crystal	space group	system	functional	remark	result	measured
C$_{5}$H$_{5}$Br$_{2}$N$_{3}$	Pbcn	-	r²SCAN+rVV10 shifted to the HSE06 gap	-	direct absorption onset at α = 1 μm⁻¹ 3.68 eV; theoretical absorption onset relative to the band gap 0.04 eV; direct absorption onset at α = 10 μm⁻¹ 3.76 eV; direct optical absorption coefficient α at λ = 589 nm 0.00 per μm; ideal solar cell efficiency η (thickness L = 0.5 μm, direct absorption) 0.6 %	-
LaAgTe2	P-421m	-	r²SCAN+rVV10	-	energy offset between the first and second valence bands 0.19 eV	-
tetragonal Cu$_{2}$CdSiTe$_{4}$(001) on rock-salt LiF(100)	-	-	r²SCAN+rVV10	-	work of separation 0.244 J/m²; smallest cross-interface atomic separation 2.61 Å; interface dipole barrier 0.582 eV	-
Ba(NH$_{3}$)$_{2}$S$_{2}$	P-1	-	r²SCAN+rVV10	-	theoretical smallest direct gap 2.43 eV	-
Tl$_{4}$PbI$_{6}$	Pbam	-	r²SCAN+rVV10	-	theoretical band gap E$_{g}$ 2.55 eV	optical gap = 2.35 eV (at room temperature, from the optical absorption edge, on a crystal)
(100) HfMn$_{3}$Co$_{4}$ surface	Im-3m	-	r2SCAN	-	γ$_{surf}$ 2.28 J/m²	-
P-3m1 HfS2(0001) on R-3m KPrO2(0001)	-	-	r²SCAN+rVV10 with HSE06 band edges	4f levels left out	VBM of HfS$_{2}$ relative to KPrO$_{2}$ -0.92 eV; CBM of HfS$_{2}$ relative to KPrO$_{2}$ -4.10 eV	-
La$_{3}$AgGeS$_{7}$	P6$_{3}$	-	r2SCAN	-	atomic volume 23.3 Å3/atom	-
Nb$_{7}$Ir	R-3m	-	SevenNet-l3i5 (machine-learned potential)	without LO-TO splitting	maximum zone-center phonon frequency (no LO-TO splitting) 219 cm⁻¹	-
SrVMoO$_{6}$	P1	-	r²SCAN+U	-	Curie temp. 6.3 K; mean-field ordering temperature 9.6 K; Weiss temperature 9.6 K; magnon band width 8.1 meV; D$_{sw}$ 16 meV Å²; magnetic exchange stiffness (A$_{ex}$) 0.05 pJ/m	-
(021) monoclinic As$_{2}$Se$_{3}$ surface	-	terminated by a half layer of Se over 2 As (out of As$_{3}$Se$_{2}$), Se (out of AsSe), AsSe (out of As$_{2}$Se), Se, Se, As, a half layer of Se and 2 Se, from the bulk band edges	HSE06	-	surface IP 5.57 eV	-
2D heterostructure MoSe$_{2}$/SiH	-	-	r²SCAN+rVV10	-	binding energy between the layers 9.86 meV/Å²; vertical distance between the layers 2.745 Å; interfacial dipole step ΔV 0.035 eV	-
Sc2TiO5	Pnma	-	r2SCAN	-	vibrational Helmholtz free energy at 50 K 69 meV/atom; vibrational Helmholtz free energy at 100 K 68 meV/atom; vibrational Helmholtz free energy at 200 K 60 meV/atom; vibrational Helmholtz free energy at 298 K 46 meV/atom; vibrational Helmholtz free energy at 600 K -35 meV/atom; vibrational Helmholtz free energy at 1000 K -198 meV/atom	-
ScRu2	P63/mmc	-	r2SCAN	-	mean linear thermal expansivity at 100 K 5.2 ppm/K; mean linear thermal expansivity at 200 K 7.3 ppm/K; mean linear thermal expansivity at room temperature 7.9 ppm/K; mean linear thermal expansivity at 400 K 8.1 ppm/K; mean linear thermal expansivity at 500 K 8.3 ppm/K; mean linear thermal expansivity at 700 K 8.4 ppm/K	-
KSr$_{2}$Cd$_{2}$Sb$_{3}$	Pnma	-	r²SCAN+rVV10	-	B/G 1.47; longitudinal wave velocity 3.57 km s⁻¹; transverse acoustic velocity 2.13 km s⁻¹; mean sound velocity v$_{m}$ 2.36 km s⁻¹; θ$_{Debye}$ 223 K; theoretical minimum κ$_{L}$ 0.44 W/(m·K)	-
Mg$_{2}$BiAsP$_{2}$	P1	-	PET-OMat-S (machine-learned potential)	-	Voigt–Reuss–Hill shear modulus 17.00 GPa; E$_{VRH}$ 44.11 GPa; highest Γ-point phonon frequency of the simulation cell 412.3 cm⁻¹; Voigt-Reuss-Hill Poisson ratio ν$_{VRH}$ 0.297; longitudinal sound velocity v$_{l}$ (polycrystalline) 3.681 km s⁻¹; transverse sound velocity v$_{t}$ of the polycrystalline aggregate 1.977 km s⁻¹	-